Reported measurements

In the laboratory, Lu2Si5Ru3 (P4/mnc, Z = 4, diffraction) shows a unit-cell volume of 627.5 Å³. According to lab measurements, UAu2Si2 (I4/mmm, 10 atoms per cell, 8 K, X-ray powder diffraction) has a unit-cell volume of 181.9 Å³. According to lab measurements, FeSe (P63/mmc, 4 atoms per cell, diffraction) has a unit-cell volume of 68.25 Å³. In the laboratory, Ba2MgH6 (P-3m1, Z = 1, powder, diffraction) shows a unit-cell volume of 128.2 Å³. In the laboratory, TaN (ε, hexagonal, P-62m, Z = 3, powder, Debye-Scherrer X-ray diffraction) shows a unit-cell volume of 67.71 Å³. According to lab measurements, ZrHg3 (Pm-3m, 4 atoms per cell, diffraction) has a unit-cell volume of 83.18 Å³. According to lab measurements, RbGeCl3 (P21/m, 10 atoms per cell, diffraction) has a unit-cell volume of 308.6 Å³. According to lab measurements, MgCo2 (MgZn2 type (C14), P63/mmc, 12 atoms per cell) has a unit-cell volume of 162 Å³.